According to r2SCAN, ZnS2O7 (zinc disulfate) (space group P-1, #2) has a c_V(298 K) of 0.659 J/(g K). At the PBEsol level, monoclinic Ba2BiTaO6 (under biaxial strain of -1.5% in the (010) plane) shows a hole conductivity effective mass (directional harmonic mean) of 0.408 mₑ, an E_strain of 5.869 meV atom⁻¹ and a mean in-plane normal stress in the tension-positive convention of -3.914 GPa. According to r2SCAN, La6SbO12 (space group R-3) has a total DOS at the Fermi energy calculated with SOC of 0.58 per eV per atom. According to r2SCAN, Zr4CoP (space group P4/mcc, #124) has a volume-normalized absorption cross section of a small nanosphere in water (400–700 nm) of 14 μm²/μm³ and a volume-normalized absorption cross section of a small nanosphere in water (700–1350 nm) of 4.7 μm²/μm³. According to r2SCAN, Pr2O2Se (praseodymium oxyselenide) (space group P-3m1, #164) (at 300 kelvin) has a κ_ph of 13 W/(m·K), a κ_L (isotopically pure) of 14 W/(m·K), a lattice thermal conductivity at a grain size of 100 nm of 8.1 W/(m·K), a thermal diffusivity α (lattice only) of 7.3 mm²/s, a heat capacity at constant volume (C_v) of 1.81 MJ/(m³ K) and a mode-heat-capacity-weighted average anharmonic linewidth as a percentage of frequency of 1.3. At the r²SCAN + spin-orbit coupling level, AuVS2 (space group P63/mmc) shows a MAE per unit volume of 0.038 MJ/m³ and a magnetocrystalline anisotropy (MCA) of 0.016 meV per magnetic atom. According to r²SCAN+rVV10, a film of Nb4O5(101) [P4_2/nmc] on Li3P(10-11) [P6_3/mmc] has a d_min (film–substrate) of 1.74 Å and an interfacial dipole energy of 1.51 eV. At the r²SCAN + spin-orbit coupling level, KCaHF2 (space group P4/mmm, #123) shows a spin splitting of the valence band of 0.00 meV, a linear-in-k valence-band spin-splitting parameter of 0.00 eV Å, a conduction-band spin splitting of 0.00 meV and a linear spin-splitting coefficient of the conduction band of 0.00 eV Å. At the r²SCAN+rVV10 level, SnGeTe2 (space group R-3m) shows a total DOS at the Fermi energy calculated with SOC of 0.002 per eV per atom. According to r²SCAN+D3, titanite-type CaSi2O5 (space group C2/c, #15) has an elastic stiffness constant C33 of 389 GPa, an elastic stiffness constant C44 of 24.5 GPa and an elastic stiffness constant C66 of 97.5 GPa. At the r²SCAN+rVV10 level, Sb8O8BrCl3F4 (space group Pm) shows a net magnetization of 0.00 Bohr magnetons per atom. At the BEEF-vdW level, Ga3BP4 (space group R3m, #160) (+2% [0001] uniaxial strain, lateral dimensions fixed) shows an E_strain of 4.655 meV atom⁻¹ and a tension-positive uniaxial stress of 3.922 GPa. At the r²SCAN+rVV10 level, Ba5P2O2 (space group Ima2, #46) (at 300 kelvin) shows a phonon frequency at which cumulative κ_lat reaches 50% of the total of 32 cm^-1 and a phonon frequency at which cumulative κ_lat reaches 90% of the total of 296 cm^-1. According to r2SCAN, YTiB4 (space group Pbam, #55) has a calculated density of 4.70 g/cm^3, an energy relative to competing phases of 116 meV atom⁻¹, a cohesive energy per atom of 6.35 eV/atom and a D(E_F) of 0.35 per eV per atom. At the r2SCAN level, Co2SbTe3 (space group Pm) shows an elastic tensor component C46 of -3.6 GPa. At the r2SCAN level, LaScCu2 (space group R-3m) shows a ρλ product along the least favorable axis of 26.5 ×10⁻¹⁶ Ω m². At the r²SCAN+rVV10 level, LaZrSe3 (space group C2/m) shows an average Bader volume of La of 21.5 Å³, an average Bader volume of Zr of 14.5 Å³ and an average Bader volume of Se of 31.0 Å³. At the r²SCAN+rVV10 level, amorphous (HfO2)0.9(SiO2)0.1 (remark: a learned potential made the glass) shows a mass density (ρ) of 8.672 g/cm^3, a Young modulus of 148.324 GPa, an average cation coordination number of 6.060, a mean bond distance of 2.070 Å and a formation energy of -3.646 eV/atom. According to r2SCAN, the Hf2NbGe2 (111) surface (space group P4/mbm, #127) has an E_vac − E_F of 4.23 eV. At the r2SCAN level, Pd2Pt2Au3 (space group C2/m) shows a total DOS at the Fermi energy calculated with SOC of 0.67 per eV per atom. According to r2SCAN, Sr2RuSbO6 (space group P21/c) has a K_0 of 167 GPa. At the r²SCAN with HSE06 band edges level, the point defect V_Cu in chalcopyrite-type CuPN2 (remark: further charges may be stable) shows a zero-phonon line energy E_ZPL for capture of an electron by the defect with charge 0 of 2.74 eV, a Franck–Condon shift for electron capture at charge 0 of 0.27 eV, a mean phonon energy E_ph for capture of an electron by the 0 charge state of 93 meV, a S (Huang–Rhys, lower bound) for e⁻ capture at q = 0 of 2.9, a classical energy barrier to non-radiative electron capture by the defect in charge state 0 of 5.67 eV and an emission maximum assuming radiative electron capture by a center of charge 0 of 2.47 eV. At the HSE06 level, Cr2B (dichromium boride) (space group Fddd, #70) (+4.5% [100] uniaxial strain) shows a volume of 9.3 Å^3/atom. Measurements on unstrained Cr2B (I4/mcm) find a volume of 9.67 Å³/atom (diffraction). At the r²SCAN+rVV10 level, Pb5GeSe6 (space group C2/m, #12) shows a V_zz at the Ge nucleus of 1.07 ×10²¹ V/m², an EFG asymmetry parameter η at the Ge site of 0.09, a magnitude of the Ge quadrupole coupling constant of 5.08 MHz and a highest-frequency Ge NQR line of 0.847 MHz. According to r2SCAN, Sc6Fe2Sn (space group Immm, #71) has an average QTAIM charge of Sc of 1.14 e, an average QTAIM charge of Fe of -2.24 e and an average QTAIM charge of Sn of -2.37 e. According to r2SCAN, ZnGa14Sn (space group P4/mmm, #123) has a Drude plasma energy ħΩ_p of 10.35 eV, a Fermi velocity v_F (rms) of 14.6 ×10⁵ m/s, a ρλ of 7.09 ×10⁻¹⁶ Ω m², a smallest principal plasma frequency of 10.14 eV, an ω_p,max of 10.77 eV and a ρ × λ (best axis) of 6.56 ×10⁻¹⁶ Ω m². According to PBEsol, NiAg2Al3 (space group P3m1, #156) (lattice fixed to that of NiAg2In3) has a DOS within ~0.2 eV of E_F of 0.433 states/eV per atom. According to r²SCAN+rVV10 with HSE06 band edges, the point defect F_S in Zn5Te4S (space group Imm2, #44) has a zero-phonon line energy E_ZPL for capture of an electron by the defect with charge 0 of 1.34 eV, a Franck–Condon shift for electron capture at charge 0 of 0.95 eV, a mean phonon energy E_ph for capture of an electron by the 0 charge state of 15 meV, a S (Huang–Rhys, lower bound) for e⁻ capture at q = 0 of 65.2 and a classical energy barrier to non-radiative electron capture by the defect in charge state 0 of 0.04 eV. At the r2SCAN level, Sr2Pd4In3Ga (space group P-4m2) shows a Pd 4d orbital occupancy per atom of 9.4, a palladium 4d band centre (filled states only, Fermi level at zero) of -3.10 eV, an In 5s orbital occupancy per atom of 1.3, an indium 5s band centre (filled states only, Fermi level at zero) of -5.73 eV, an In 5p orbital occupancy per atom of 2.2 and an indium 5p band centre (filled states only, Fermi level at zero) of -2.46 eV. At the r2SCAN level, Hf4CN (space group I4_1md, #109) shows a V_zz at the C nucleus of 0.65 ×10²¹ V/m², an EFG asymmetry parameter η at the C site of 0.49, a V_zz at the N nucleus of 0.32 ×10²¹ V/m², an EFG asymmetry parameter η at the N site of 0.56, a magnitude of the N quadrupole coupling constant of 0.160 MHz and a highest-frequency N NQR line of 0.142 MHz. At the r²SCAN+U level, Zn2MnF6 (space group R3) shows a J_s of 0.50 T. According to SevenNet-l3i5 (machine-learned potential), the point defect V_N⁰ (next to 3 In and 3 Sc) in ScIn2AlN4 (space group R-3m, #166) (32-atom supercell, elemental reference states) has a formation enthalpy of 2.09 eV.